DFT results

Ga₃Ti₂(121) (No. 83), terminated by Ga3Ti2 over Ga3Ti2
functional: r2SCAN
work function: 4.4 eV

AuIr₂Nb₂ (No. 127)
functional: r2SCAN
mean Bader basin volume (Nb): 12.6 Å³
mean Bader basin volume (Ir): 19.3 Å³
mean Bader basin volume (Au): 20.7 Å³

PdNbZr₂(101) (No. 123), terminated by a half layer of Nb over Zr
functional: r2SCAN
work function: 3.5 eV

LiNbO3-type TiMgO₃, +2.25% [11̄00] uniaxial strain, lateral dimensions fixed
functional: HSE06+BSE
binding energy of the lowest direct exciton: 0.924 eV
energy of the lowest bright exciton: 4.452 eV
refractive index at 589 nm with excitons: 2.287
observed: unstrained TiMgO3 (geikielite (hexagonal), R-3): refractive index 2.19 (mean index)

Cr₃Ge (No. 223)
functional: r2SCAN
mean on site force constant (Cr): 158 N/m
mean on site force constant (Ge): 178 N/m

Mg4In5Al (P4/mmm)
functional: r2SCAN
plasma frequency: 8.46 eV
rms Fermi velocity: 12.9 ×10⁵ m/s
resistivity times mean free path: 9.37 ×10⁻¹⁶ Ω m²
lowest plasma frequency: 7.37 eV
highest plasma frequency: 8.95 eV
resistivity times mean free path along best axis: 8.57 ×10⁻¹⁶ Ω m²

InScO₃ (No. 148)
functional: r²SCAN shifted to the HSE06 gap
onset of direct absorption at 1 per μm: 5.08 eV
theoretical onset above band gap: 0.21 eV
onset of direct absorption at 10 per μm: 5.52 eV
direct absorption at 589 nm: 0.00 per μm
efficiency of an ideal solar cell 0.5 μm thick by direct absorption: 0.0 %

La3Ni4Ge4 (Immm), (100) surface, ending in La3Ni4Ge4 over La3Ni4Ge4
functional: r2SCAN
work function: 3.7 eV

BaMg11Zn (C2/m)
functional: r2SCAN
formation energy: -0.1 eV per atom

GaZnON(110) (No. 29), terminated by GaN over ZnO, from the bulk band edges
functional: HSE06
surface electron affinity: 4.0 eV

MgMnGe2O6 (C2/c)
functional: HSE06
theoretical band gap: 3.1 eV

SnSe (P41212)
functional: HSE06
theoretical least direct gap: 1.12 eV
observed: SnSe (orthorhombic layered Pmcn, Pnma): smallest direct gap 1.05 eV (300 K, polarised white-light reflection/transmission)

CoPt3 (Pm-3m), Mn substituting for Co, 1 in 8
functional: HSE12s
density of states within about 0.4 eV of the Fermi level: 0.517 states/eV per atom
spin polarisation near the Fermi level: -5.26 %
net spin moment of the cell: 31.22 μB
largest spin moment on one atom: 4.469 μB

Ga₃PSb₂ (No. 156)
functional: HISS+SOC
volume: 25 Å³ per atom

ZnCu₃Ni₆ (No. 8)
functional: r2SCAN
plasma frequency: 5.06 eV
rms Fermi velocity: 3.60 ×10⁵ m/s
resistivity times mean free path: 9.08 ×10⁻¹⁶ Ω m²
lowest plasma frequency: 4.44 eV
highest plasma frequency: 5.92 eV
resistivity times mean free path along best axis: 5.77 ×10⁻¹⁶ Ω m²

ZnFe₂ (No. 141)
functional: r2SCAN
magnetisation: 1.65 T
spin polarisation at Fermi level: -37 %